Simulation summary

When CeAgSb2 [P4/nmm] is calculated with r2SCAN+rVV10, the hull distance is 0.0 meV atom⁻¹, the cohesion energy is 4.06 eV per atom, the density of states at the Fermi level is 0.59 per eV per atom, the unenhanced Sommerfeld coefficient γ is 5.56 mJ/(mol K²), the density ρ is 7.98 g/cm^3 and the ΔEf with SOC is -0.786 eV per atom. In the lab, it shows a Sommerfeld coefficient of 64.8 mJ/(mol K²) (on a single crystal).
We ran r²SCAN on La2RhZn [P2/m, #10] and found that its hull distance is 73 meV atom⁻¹, its cohesion energy is 4.21 eV per atom, its density of states at the Fermi level is 0.65 per eV per atom, its unenhanced Sommerfeld coefficient γ is 6.12 mJ/(mol K²) and its density ρ is 7.39 g/cm^3.
We ran r²SCAN on Al5InY6 [Immm, #71] and found that its hull distance is 58 meV atom⁻¹, its cohesion energy is 4.21 eV per atom, its density of states at the Fermi level is 0.34 per eV per atom, its unenhanced Sommerfeld coefficient γ is 9.7 mJ/(mol K²) and its density ρ is 4.53 g/cm^3.
When Fe3RuIr12 [P4/mmm] is calculated with r²SCAN, the hull distance is 13 meV atom⁻¹, the cohesion energy is 6.69 eV per atom, the density of states at the Fermi level is 0.80 per eV per atom, the unenhanced Sommerfeld coefficient γ is 30.2 mJ/(mol K²), the density ρ is 19.29 g/cm^3 and the ΔEf with SOC is -0.089 eV per atom.
We ran r²SCAN on NH4AgBr3 [P-4m2] and found that its hull distance is 0.0 meV atom⁻¹, its cohesion energy is 2.84 eV per atom, its density of states at the Fermi level is 0.15 per eV per atom, its unenhanced Sommerfeld coefficient γ is 3.15 mJ/(mol K²) and its density ρ is 3.95 g/cm^3.
When Ga2Rh7Sr3 [R-3m, #166] is calculated with r²SCAN, the hull distance is 0.0 meV atom⁻¹, the cohesion energy is 4.60 eV per atom, the density of states at the Fermi level is 0.35 per eV per atom, the unenhanced Sommerfeld coefficient γ is 10.1 mJ/(mol K²) and the density ρ is 8.53 g/cm^3.
When La2IrSi [P21/m] is calculated with r²SCAN, the hull distance is 61 meV atom⁻¹, the cohesion energy is 5.75 eV per atom, the density of states at the Fermi level is 0.79 per eV per atom, the unenhanced Sommerfeld coefficient γ is 7.48 mJ/(mol K²), the density ρ is 8.14 g/cm^3 and the ΔEf with SOC is -0.825 eV per atom.
We ran r2SCAN+rVV10 on Ag3Se8Sn3 [R-3m, #166] and found that its hull distance is 32 meV atom⁻¹, its cohesion energy is 3.26 eV per atom, its density of states at the Fermi level is 0.46 per eV per atom, its unenhanced Sommerfeld coefficient γ is 15.0 mJ/(mol K²), its density ρ is 6.13 g/cm^3 and its ΔEf with SOC is -0.293 eV per atom.
When N2Pu2Te [I4/mmm, #139] is calculated with r²SCAN, the hull distance is 0.0 meV atom⁻¹, the cohesion energy is 5.22 eV per atom, the density of states at the Fermi level is 0.36 per eV per atom, the unenhanced Sommerfeld coefficient γ is 4.30 mJ/(mol K²), the density ρ is 11 g/cm^3 and the ΔEf with SOC is -1.594 eV per atom.
When YNi4Sn12 [Im-3] is calculated with r²SCAN, the hull distance is 64 meV atom⁻¹, the cohesion energy is 3.79 eV per atom, the density of states at the Fermi level is 0.36 per eV per atom, the unenhanced Sommerfeld coefficient γ is 14.4 mJ/(mol K²), the density ρ is 7.58 g/cm^3 and the ΔEf with SOC is -0.151 eV per atom.
We ran r²SCAN on ordered YSe0.75S0.25 [Pm-3m, #221] and found that its hull distance is 31 meV atom⁻¹, its cohesion energy is 5.43 eV per atom, its density of states at the Fermi level is 0.49 per eV per atom, its unenhanced Sommerfeld coefficient γ is 2.30 mJ/(mol K²) and its density ρ is 5.58 g/cm^3.
When Zn8Ga [I4/mmm] is calculated with r²SCAN, the hull distance is 44 meV atom⁻¹, the cohesion energy is 1.58 eV per atom, the density of states at the Fermi level is 0.27 per eV per atom, the unenhanced Sommerfeld coefficient γ is 5.76 mJ/(mol K²) and the density ρ is 7.46 g/cm^3.
When Mn2NSiY [Cmcm, #63] is calculated with r²SCAN, the hull distance is 88 meV atom⁻¹, the cohesion energy is 4.91 eV per atom, the density of states at the Fermi level is 0.32 per eV per atom, the unenhanced Sommerfeld coefficient γ is 3.70 mJ/(mol K²) and the density ρ is 5.63 g/cm^3.
We ran r²SCAN on As2FeNiZr4 [Pm, #6] and found that its hull distance is 67 meV atom⁻¹, its cohesion energy is 5.54 eV per atom, its density of states at the Fermi level is 0.56 per eV per atom, its unenhanced Sommerfeld coefficient γ is 10.56 mJ/(mol K²) and its density ρ is 7.31 g/cm^3.
When Fe3NiZr2 [R-3m, #166] is calculated with r²SCAN, the hull distance is 50 meV atom⁻¹, the cohesion energy is 5.22 eV per atom, the density of states at the Fermi level is 0.65 per eV per atom, the unenhanced Sommerfeld coefficient γ is 9.24 mJ/(mol K²) and the density ρ is 7.80 g/cm^3.
We ran r²SCAN on InPd2Sc6 [Immm, #71] and found that its hull distance is 38 meV atom⁻¹, its cohesion energy is 4.42 eV per atom, its density of states at the Fermi level is 0.77 per eV per atom, its unenhanced Sommerfeld coefficient γ is 16.20 mJ/(mol K²) and its density ρ is 5.05 g/cm^3.
We ran r²SCAN on YMnSb3 [Pbcm] and found that its hull distance is 66 meV atom⁻¹, its cohesion energy is 3.58 eV per atom, its density of states at the Fermi level is 0.36 per eV per atom, its unenhanced Sommerfeld coefficient γ is 4.30 mJ/(mol K²), its density ρ is 6.91 g/cm^3 and its ΔEf with SOC is -0.588 eV per atom.
We ran r²SCAN on ScHf2Ir9 [P4/mmm] and found that its hull distance is 9 meV atom⁻¹, its cohesion energy is 7.52 eV per atom, its density of states at the Fermi level is 0.91 per eV per atom, its unenhanced Sommerfeld coefficient γ is 25.6 mJ/(mol K²), its density ρ is 19.37 g/cm^3 and its ΔEf with SOC is -0.773 eV per atom.
We ran r²SCAN on AuPdSi2Yb [I-4m2, #119] and found that its hull distance is 0.0 meV atom⁻¹, its cohesion energy is 4.50 eV per atom, its density of states at the Fermi level is 0.60 per eV per atom, its unenhanced Sommerfeld coefficient γ is 7.05 mJ/(mol K²), its density ρ is 10.02 g/cm^3 and its ΔEf with SOC is -0.744 eV per atom.
When ordered GeTe0.5Se0.5 [Pm, #6] is calculated with r2SCAN+rVV10, the hull distance is 58 meV atom⁻¹, the cohesion energy is 3.43 eV per atom, the density of states at the Fermi level is 0.003 per eV per atom, the unenhanced Sommerfeld coefficient γ is 0.014 mJ/(mol K²), the density ρ is 5.73 g/cm^3 and the ΔEf with SOC is -0.093 eV per atom.
We ran r²SCAN on CuSb3Ti5 [P63/mcm, #193] and found that its hull distance is 0.0 meV atom⁻¹, its cohesion energy is 4.43 eV per atom, its density of states at the Fermi level is 0.53 per eV per atom, its unenhanced Sommerfeld coefficient γ is 11.25 mJ/(mol K²), its density ρ is 7.05 g/cm^3 and its ΔEf with SOC is -0.546 eV per atom.
We ran r²SCAN on Ba3CaPd [Pm-3m] and found that its hull distance is 58 meV atom⁻¹, its cohesion energy is 2.71 eV per atom, its density of states at the Fermi level is 0.68 per eV per atom, its unenhanced Sommerfeld coefficient γ is 8.00 mJ/(mol K²) and its density ρ is 3.66 g/cm^3.
When HfZr2P2 [P4/mbm] is calculated with r²SCAN, the hull distance is 52 meV atom⁻¹, the cohesion energy is 6.20 eV per atom, the density of states at the Fermi level is 0.26 per eV per atom, the unenhanced Sommerfeld coefficient γ is 3.10 mJ/(mol K²), the density ρ is 7.95 g/cm^3 and the ΔEf with SOC is -1.303 eV per atom.
When PdSr [Pnma, #62] is calculated with r²SCAN, the hull distance is 8 meV atom⁻¹, the cohesion energy is 3.54 eV per atom, the density of states at the Fermi level is 0.17 per eV per atom, the unenhanced Sommerfeld coefficient γ is 0.78 mJ/(mol K²) and the density ρ is 5.93 g/cm^3.
We ran r²SCAN on B4Ru [Pmmn, #59] and found that its hull distance is 98 meV atom⁻¹, its cohesion energy is 6.30 eV per atom, its density of states at the Fermi level is 0.05 per eV per atom, its unenhanced Sommerfeld coefficient γ is 0.65 mJ/(mol K²) and its density ρ is 5.94 g/cm^3.
We ran r²SCAN on Sc8CoPt2 [C2/m] and found that its hull distance is 5 meV atom⁻¹, its cohesion energy is 5.01 eV per atom, its density of states at the Fermi level is 0.81 per eV per atom, its unenhanced Sommerfeld coefficient γ is 21.1 mJ/(mol K²), its density ρ is 6.02 g/cm^3 and its ΔEf with SOC is -0.622 eV per atom.
When Ag3As [Pm-3m] is calculated with r²SCAN, the hull distance is 97 meV atom⁻¹, the cohesion energy is 2.77 eV per atom, the density of states at the Fermi level is 0.30 per eV per atom, the unenhanced Sommerfeld coefficient γ is 2.84 mJ/(mol K²) and the density ρ is 9.38 g/cm^3.
We ran r²SCAN on ZnGa4 [Fmmm] and found that its hull distance is 148 meV atom⁻¹, its cohesion energy is 2.42 eV per atom, its density of states at the Fermi level is 0.37 per eV per atom, its unenhanced Sommerfeld coefficient γ is 4.30 mJ/(mol K²) and its density ρ is 6.52 g/cm^3.
We ran r²SCAN on EuAg4In8 [I4/mmm] and found that its hull distance is 27 meV atom⁻¹, its cohesion energy is 2.71 eV per atom, its density of states at the Fermi level is 0.35 per eV per atom, its unenhanced Sommerfeld coefficient γ is 10.8 mJ/(mol K²) and its density ρ is 8.44 g/cm^3.
When AlFePt2 [Pmmn, #59] is calculated with r²SCAN, the hull distance is 41 meV atom⁻¹, the cohesion energy is 5.59 eV per atom, the density of states at the Fermi level is 0.40 per eV per atom, the unenhanced Sommerfeld coefficient γ is 3.72 mJ/(mol K²), the density ρ is 13.8 g/cm^3 and the ΔEf with SOC is -0.661 eV per atom.
We ran r²SCAN on MgRhRuV [F-43m, #216] and found that its hull distance is 55 meV atom⁻¹, its cohesion energy is 4.93 eV per atom, its density of states at the Fermi level is 0.07 per eV per atom, its unenhanced Sommerfeld coefficient γ is 0.72 mJ/(mol K²) and its density ρ is 8.42 g/cm^3.
We ran r²SCAN on Ca2GaP2Rh5 [P4/mbm, #127] and found that its hull distance is 36 meV atom⁻¹, its cohesion energy is 4.96 eV per atom, its density of states at the Fermi level is 0.26 per eV per atom, its unenhanced Sommerfeld coefficient γ is 6.1 mJ/(mol K²) and its density ρ is 7.72 g/cm^3.